{"compound": "Ca2In3GaB4O14", "space_group": "R3, no. 146", "method": "PBEsol", "volume per atom [Å3/atom]": 15}
{"compound": "Ra3SrSe4", "space_group": "Cmmm, no. 65", "method": "r2SCAN+rVV10", "distance to the convex hull [meV/atom]": 28, "atomization energy per atom [eV atom⁻¹]": 4.48, "calculated density [g/cm^3]": 6.04, "energy of formation including the spin-orbit interaction [eV atom⁻¹]": -2.258}
{"compound": "Co", "space_group": "Fm-3m, no. 225", "system": "-3% [001] uniaxial strain, lateral dimensions fixed", "expt.": "unstrained Co (A1, Fm-3m): band gap = 0 eV (metallic, no gap)", "method": "PBEsol+SOC", "theoretical band gap [eV]": 0.0}
{"compound": "Ra2Yb(BO3)2", "space_group": "C2/m, no. 12", "method": "r2SCAN", "D(EF) [per eV per atom]": 0.10}
{"compound": "CaMgP2O7", "space_group": "P-1, no. 2", "method": "r2SCAN", "pressure derivative of the band gap [meV/GPa]": 47.3, "theoretical ∂Eg/∂(ln V) [eV]": -3.39, "theoretical rate of change of the minimum vertical gap with the natural logarithm of volume [eV]": -3.39, "bulk modulus B [GPa]": 71.6}
{"compound": "FeCo5Ge3", "space_group": "P63/mcm, no. 193", "method": "r2SCAN", "volume per atom [Å3/atom]": 12}
{"compound": "6H silicon carbide (10-10)/Pnma calcium scandate (101) heterostructure", "method": "r2SCAN+rVV10 with HSE06 band edges", "VBM of SiC relative to CaSc2O4 [eV]": 2.13, "CBM of SiC relative to CaSc2O4 [eV]": -0.15}
{"compound": "Mg2Zr2NiPdIn2", "space_group": "P-4m2, no. 115", "method": "LDA", "remark": "doubtful: it includes the strain energy of another functional's geometry", "heat of formation [eV atom⁻¹]": -0.3}
{"compound": "Sc4CuAu2Zn", "space_group": "R-3m, no. 166", "method": "r2SCAN", "lightness in the CIE L*a*b* color space": 65, "color coordinate a*": 8, "CIE b*": -1, "CIELAB chroma": 8}
{"compound": "SrCa2SnO", "space_group": "P4/mmm", "method": "PBEsol", "elastic constant C44 [GPa]": 43.67, "ν_VRH": 0.184, "polycrystalline longitudinal sound velocity [km s⁻¹]": 5.166, "aggregate shear-wave velocity VS [km s⁻¹]": 3.215, "Debye characteristic temperature from elastic data [K]": 368.9}
{"compound": "amorphous Zr50Hf30La20 oxynitride with 15% N", "method": "r2SCAN", "remark": "a learned potential made the glass", "ε(0)": 22.2}
{"compound": "GeO2", "space_group": "I-42d, no. 122", "system": "T/K = 300", "expt.": "GeO2 (P42/mnm): thermal conductivity = 52.9 W/(m K) (film, 1100 nm, along c, 300 K, time-domain thermoreflectance)", "method": "r2SCAN", "lattice thermal conductivity κL [W/(m·K)]": 10, "isotopically pure κph [W/(m·K)]": 11, "phonon thermal conductivity for a grain size of 100 nm [W/(m·K)]": 7.5, "thermal diffusivity of the lattice [mm²/s]": 5.8, "isochoric heat capacity per unit volume [MJ/(m³ K)]": 1.81, "heat-capacity-weighted anharmonic linewidth-to-frequency ratio in percent": 1.6}
{"compound": "Ca5MgCu2", "space_group": "Immm, no. 71", "method": "r2SCAN", "main component Vzz of the EFG tensor at Mg [×10²¹ V/m²]": -0.26, "EFG asymmetry parameter η at the Mg site": 0.76, "magnitude of the Mg quadrupole coupling constant [MHz]": 1.26, "highest Mg NQR frequency [MHz]": 0.348, "main component Vzz of the EFG tensor at Cu [×10²¹ V/m²]": -1.06, "EFG asymmetry parameter η at the Cu site": 0.52}
{"compound": "V2Mo6Al", "space_group": "C2/m", "method": "r2SCAN", "ωp [eV]": 3.37, "rms band velocity at the Fermi level [×10⁵ m/s]": 2.92, "λ × ρ0 [×10⁻¹⁶ Ω m²]": 14.0, "plasma frequency along the direction where it is lowest [eV]": 2.88, "largest principal plasma frequency [eV]": 3.66, "best-axis ρλ [×10⁻¹⁶ Ω m²]": 12.1}
{"compound": "Aurivillius-phase SrBi2Ta2O9", "space_group": "Cmc21, no. 36", "system": "tin incorporated on the bismuth sublattice, at the allowed chemical potentials that minimize its formation energy", "method": "r2SCAN with HSE06 band edges", "formation energy with the Fermi level at midgap [eV]": 1.04}
{"compound": "fergusonite LuNbO4", "space_group": "C2/c, no. 15", "method": "HSE06", "high-frequency dielectric constant ε∞": 4.35, "optical refractive index": 2.09, "birefringence magnitude": 0.108, "sub-bandgap reflectance": 0.124, "clamped-ion polarisability [Å³ per formula unit]": 8.96}
{"compound": "Sr2RhPd4Sb3", "space_group": "P-4m2, no. 115", "method": "r2SCAN", "wavelength of the reflectance dip [nm]": 440, "dip reflectance [%]": 29}
{"compound": "Ta2Ru3IrCo2", "space_group": "Pmm2, no. 25", "method": "SevenNet-0 (machine-learned potential)", "shear modulus (VRH average) [GPa]": 52.93, "Young's modulus (Voigt–Reuss–Hill average) [GPa]": 148.3, "ν_VRH": 0.401, "polycrystalline longitudinal sound velocity [km s⁻¹]": 4.724, "aggregate shear-wave velocity VS [km s⁻¹]": 1.921, "Debye characteristic temperature from elastic data [K]": 267.9}
{"compound": "SrBiF5", "space_group": "C2/c, no. 15", "system": "holes in the valence band", "method": "HSE06 + SOC", "maximum PF/τ at room temperature [×10¹⁰ W/(m K² s)]": 7.7, "maximum PF/τ at 600 K [×10¹⁰ W/(m K² s)]": 14, "maximum PF/τ at 900 K [×10¹⁰ W/(m K² s)]": 18}
{"compound": "Zr4AuGaN2", "space_group": "P-6m2", "method": "r2SCAN", "electron occupation of the 4d subshell per zirconium atom": 2.7, "centroid of the occupied Zr 4d PDOS (EF = 0) [eV]": -2.76, "electron occupation of the 5d subshell per gold atom": 9.5, "centroid of the occupied Au 5d PDOS (EF = 0) [eV]": -4.63, "electron occupation of the 4s subshell per gallium atom": 1.2, "centroid of the occupied Ga 4s PDOS (EF = 0) [eV]": -6.05}
{"compound": "Li2AgCrCl6", "space_group": "R3, no. 146", "method": "HSE06", "theoretical band gap [eV]": 3.1}
{"compound": "ZrRhSb", "space_group": "F-43m, no. 216", "system": "antimony vacancy", "method": "r2SCAN with HSE06 band edges", "no. of unpaired e⁻ (charge +1)": 0.00, "no. of unpaired e⁻ (charge 0)": 1, "no. of unpaired e⁻ (charge -2)": 3, "no. of unpaired e⁻ (charge -3)": 2}
{"compound": "BaCaPt2", "space_group": "P-6m2, no. 187", "method": "r2SCAN", "magnitude of the Ca quadrupole coupling constant [MHz]": 2.66, "highest Ca NQR frequency [MHz]": 0.571}
{"compound": "AuCu4Ag", "space_group": "F-43m, no. 216", "method": "PBEsol", "volume per atom [Å3/atom]": 13}
{"compound": "NbCuGa2", "space_group": "P4/mmm", "method": "r2SCAN", "main component Vzz of the EFG tensor at Nb [×10²¹ V/m²]": 2.04, "EFG asymmetry parameter η at the Nb site": 0.00, "magnitude of the Nb quadrupole coupling constant [MHz]": 15.7, "highest Nb NQR frequency [MHz]": 2.62, "main component Vzz of the EFG tensor at Cu [×10²¹ V/m²]": 4.07, "EFG asymmetry parameter η at the Cu site": 0.00}
{"compound": "(001)-oriented AmP surface", "space_group": "Fm-3m, no. 225", "system": "11.3 Å thin film", "method": "PBEsol", "work function Φ [eV]": 3.7}
{"compound": "Ca4GeN4", "space_group": "P-1", "method": "r2SCAN", "average Bader volume per Ca atom [Å^3]": 13.1, "average Bader volume per Ge atom [Å^3]": 10.2, "average Bader volume per N atom [Å^3]": 18.5}
{"compound": "Mg4PtSi2", "space_group": "R-3m, no. 166", "method": "r2SCAN", "Fermi-level DOS projected onto Pt 5d orbitals (per eV per Pt atom)": 0.24, "Fermi-level DOS projected onto Si 3p orbitals (per eV per Si atom)": 0.58}
{"compound": "CoPt6In", "space_group": "Pmmm, no. 47", "system": "nickel incorporated on the cobalt sublattice, 1 in every 4 substituted", "method": "r2SCAN", "remark": "doubtful", "substitution energy [eV]": 0.3}
{"compound": "TaMo4", "space_group": "R-3m", "method": "EAM (force field)", "remark": "without LO-TO splitting", "top zone-centre optical mode [cm⁻¹]": 254}
{"compound": "La3Pt2Al4", "space_group": "C2/m, no. 12", "method": "r2SCAN", "ωp [eV]": 2.78, "rms band velocity at the Fermi level [×10⁵ m/s]": 2.99, "λ × ρ0 [×10⁻¹⁶ Ω m²]": 21.5, "plasma frequency along the direction where it is lowest [eV]": 1.93, "largest principal plasma frequency [eV]": 3.64, "best-axis ρλ [×10⁻¹⁶ Ω m²]": 13.3}
{"compound": "ilmenite NiTiO3", "system": "uniaxial strain ε = +3% along [1-100]", "expt.": "unstrained NiTiO3 (R-3): highest zone-centre phonon = 705 cm⁻¹ (powder, Raman spectroscopy)", "method": "r2SCAN", "remark": "not the ground state; without LO-TO splitting", "top zone-centre optical mode [cm⁻¹]": 687}